Calculations on SrCu₂SiS₄ (space group I4̄2m) with SevenNet-0 (machine-learned potential) yield a volume of 19.9 Å³/atom.
With r²SCAN+rVV10, we obtain for IrSF (space group R3m) a volume of 15.7 Å³/atom.
Calculations on HgMg2S2Se (space group Cm) with r²SCAN yield a volume of 24.8 Å³/atom.
With r²SCAN+D3(BJ)-ATM, we obtain for Mg₄Sn₃S₇ (space group Imm2) (at 1 GPa) a volume of 20.3 Å³/atom.
Calculations on Fr₂OsBr₆ (space group Fm3̄m) with r²SCAN+rVV10 yield a volume of 34.2 Å³/atom.
Calculations on CaZnBr₂ (space group R3̄m) with HSE yield a volume of 45.8 Å³/atom.
With MACE-MPA-0 (machine-learned potential), we obtain for SrPdNiZn (space group R3m) a volume of 21.7 Å³/atom.
Calculations on Cd2FeNpO6 (space group P-1) with r²SCAN+U yield a volume of 12.9 Å³/atom.
With r²SCAN+rVV10, we obtain for BaMoSe₃ (space group Pm3̄m) a volume of 25.3 Å³/atom.
With r²SCAN, we obtain for Zr₃Ti₆C₂N (space group C2/m) a volume of 15.6 Å³/atom.
With PET-MAD-S 1.6 (machine-learned potential), we obtain for TaAsP (space group P2/c) a volume of 17.0 Å³/atom.
Calculations on RbSrNpBr₆ (space group P3̄1c) with r²SCAN+rVV10 yield a volume of 40.0 Å³/atom.
Calculations on HoSnBi (space group Cmcm) with r²SCAN+rVV10 yield a volume of 27.2 Å³/atom.
With r²SCAN+rVV10, we obtain for C₃₀H₁₈N₄ (space group P1̄) a volume of 9.8 Å³/atom. Measurements on it find a volume of 10.63 Å³/atom (295 K, diffraction).
Calculations on Rb2CaNiF6 (space group Fm-3m) with r²SCAN+U yield a volume of 15.4 Å³/atom.
Calculations on C₃H₅ClN₄O₄ (space group P2₁/c) with r²SCAN+rVV10 yield a volume of 10.4 Å³/atom. In experiments on it, the volume is 10.99 Å³/atom (150 K, diffraction).